Q: What does PET-OMAD-S (machine-learned potential) give for Mg₂CuAlSe₄ (I4̄2m, no. 121) ((100) biaxial strain, ε = +3%)?
A: The lowest zone-centre optic mode frequency (negative when imaginary) is 65.29 cm-1.

Task: estimate the PBEsol result for zirconium germanate (ZrGeO₄) (I4̄m2, no. 119).
Answer: lowest zone-centre optic mode frequency (negative when imaginary) 153.0 cm-1, ⟨ε∞⟩ 4.447, directionally averaged lattice thermal conductivity κL at 300 K 10.01 W m⁻¹ K⁻¹, κph(300 K) perpendicular to the c axis 10.89 W m⁻¹ K⁻¹, direction-averaged lattice contribution to the thermal conductivity at 300 K with every element isotopically pure 10.09 W m⁻¹ K⁻¹ and orientationally averaged refractive index in the long-wavelength limit 2.109

Q: What does HSE06 give for Ni₂SnSb (R3̄m, no. 166) (remark: doubtful: it relaxed to a cell whose proportions differ from the given one's by over 8%)?
A: The lowest zone-centre optic mode frequency (negative when imaginary) is 100.6 cm-1.

Task: estimate the rVV10 result for TlGaSSe (C2/m) (+3% uniaxial strain along [100]).
Answer: lowest zone-centre optic mode frequency (negative when imaginary) 31.18 cm-1

Q: What does r2SCAN give for CuAuIn2 (P4/mmm) (at 10 GPa)?
A: The lowest zone-centre optic mode frequency (negative when imaginary) is 72.99 cm-1.

Q: What does MACE-MPA-0 (machine-learned potential) give for La₂Ni₃Ge (P6̄m2, no. 187) (+1% (0001) biaxial strain, out-of-plane dimension fixed)?
A: The lowest zone-centre optic mode frequency (negative when imaginary) is 68.79 cm-1.

Q: What does MACE-MPA-0 (machine-learned potential) give for MgSn₂As₂ (Cmc2₁, no. 36)?
A: The lowest zone-centre optic mode frequency (negative when imaginary) is 32.95 cm-1.

Task: estimate the PET-OMat-S (machine-learned potential) result for MgO (P3m1) (on the lattice of ZnO).
Answer: lowest zone-centre optic mode frequency (negative when imaginary) 83.63 cm-1

Task: estimate the PBEsol result for Rh2O3(II)-type gallium oxide (ε_[001] = -2%, uniaxial).
Answer: lowest zone-centre optic mode frequency (negative when imaginary) 134.3 cm-1

Q: What does r2SCAN give for AlB₂PAs₂ (Imm2, no. 44) (pressure: 10 GPa)?
A: The lowest zone-centre optic mode frequency (negative when imaginary) is 147.4 cm-1, the directionally averaged lattice thermal conductivity κL at 300 K is 131.7 W m⁻¹ K⁻¹ and the direction-averaged lattice contribution to the thermal conductivity at 300 K with every element isotopically pure is 133.0 W m⁻¹ K⁻¹.

Task: estimate the PBEsol result for Si₂GeSn (P3m1, no. 156).
Answer: lowest zone-centre optic mode frequency (negative when imaginary) 43.65 cm-1

Task: estimate the PBEsol result for Ti₂Ge₅C₇ (R3m, no. 160).
Answer: lowest zone-centre optic mode frequency (negative when imaginary) 52.11 cm-1, ⟨ε∞⟩ 11.10 and orientationally averaged refractive index in the long-wavelength limit 3.331

Task: estimate the HSE06 result for IrNiCu (I4mm) (on the lattice of CoNiCu).
Answer: lowest zone-centre optic mode frequency (negative when imaginary) 140.4 cm-1

Q: What does HSE06 give for Zr4Si2CN (P-3m1) (-0.75% biaxial strain in the (0001) plane)?
A: The lowest zone-centre optic mode frequency (negative when imaginary) is 88.39 cm-1.

Task: estimate the r2SCAN result for Ruddlesden–Popper Sr₃Ti₂O₇ (I4/mmm, no. 139) ((001) biaxial strain, ε = -0.8%).
Answer: lowest zone-centre optic mode frequency (negative when imaginary) 92.81 cm-1, ⟨ε∞⟩ 4.918, orientationally averaged refractive index in the long-wavelength limit 2.218 and birefringence (ne − no) -0.056
Experimentally, unstrained Sr3Ti2O7 (I4/mmm) has an electronic permittivity of 4.7 (powder, infrared reflectivity fit).

Q: What does HSE06 give for Ag₂CdGeS₄ (I4̄, no. 82)?
A: The lowest zone-centre optic mode frequency (negative when imaginary) is 33.51 cm-1.

Task: estimate the LDA result for RbCsSc₂Se₄ (P6̄m2, no. 187).
Answer: lowest zone-centre optic mode frequency (negative when imaginary) 45.34 cm-1

Task: estimate the PET-OMat-S (machine-learned potential) result for TiTaCu₂Ge₄ (P4mm, no. 99).
Answer: lowest zone-centre optic mode frequency (negative when imaginary) 90.38 cm-1

Task: estimate the PBEsol result for InAl (Cmcm, no. 63).
Answer: lowest zone-centre optic mode frequency (negative when imaginary) 31.02 cm-1

Q: What does SevenNet-l3i5 (machine-learned potential) give for Zr₂Mo₂C₃N (R3̄m, no. 166)?
A: The lowest zone-centre optic mode frequency (negative when imaginary) is -360.3 cm-1.

Q: What does HISS give for Ir₂AgZn₃ (Cmmm, no. 65)?
A: The lowest zone-centre optic mode frequency (negative when imaginary) is 67.55 cm-1.

Q: What does PBEsol give for Ga₂SbP (I4̄2d, no. 122)?
A: The lowest zone-centre optic mode frequency (negative when imaginary) is 66.39 cm-1.

Task: estimate the PET-OMat-S (machine-learned potential) result for VMnFeSn (F-43m).
Answer: lowest zone-centre optic mode frequency (negative when imaginary) 157.2 cm-1

Task: estimate the Stillinger-Weber (force field) result for ZnHgSeTe (P3m1, no. 156) ((001) biaxial strain, ε = -3%).
Answer: lowest zone-centre optic mode frequency (negative when imaginary) 29.70 cm-1

Q: What does r2SCAN give for BeZn2CdSeTe3 (Pm) (at 8 GPa)?
A: The lowest zone-centre optic mode frequency (negative when imaginary) is 23.02 cm-1, the ⟨ε∞⟩ is 7.301 and the orientationally averaged refractive index in the long-wavelength limit is 2.702.

Q: What does vdW-DF-C09 give for CsSnH (P2₁/m, no. 11)?
A: The lowest zone-centre optic mode frequency (negative when imaginary) is 51.99 cm-1.

Task: estimate the r2SCAN result for YScCO (P6₃mc, no. 186) (with the lattice vectors of YAlCO).
Answer: lowest zone-centre optic mode frequency (negative when imaginary) 78.58 cm-1, ⟨ε∞⟩ 7.732 and orientationally averaged refractive index in the long-wavelength limit 2.781

Task: estimate the rVV10 result for SnO (Pmn21) (+2.25% shear strain between [100] and [010]).
Answer: lowest zone-centre optic mode frequency (negative when imaginary) 94.75 cm-1

Q: What does PBEsol give for VMnIrNi (Pmmm, no. 47) (remark: doubtful)?
A: The lowest zone-centre optic mode frequency (negative when imaginary) is 152.8 cm-1.

Task: estimate the r2SCAN result for MgCu₂SnSe₃Te (Cm, no. 8).
Answer: lowest zone-centre optic mode frequency (negative when imaginary) 54.47 cm-1

Task: estimate the EAM (force field) result for WCo₃Al₂ (P4/mmm, no. 123) (+1.5% (001) biaxial strain, out-of-plane dimension fixed) (remark: doubtful: it relaxed to a cell whose proportions differ from the given one's by over 8%).
Answer: lowest zone-centre optic mode frequency (negative when imaginary) 83.82 cm-1

Task: estimate the PET-OMAD-S (machine-learned potential) result for Cd₂Zn₃S₂Se₃ (R3m, no. 160) ((112̄0) biaxial strain, ε = -2%).
Answer: lowest zone-centre optic mode frequency (negative when imaginary) 27.82 cm-1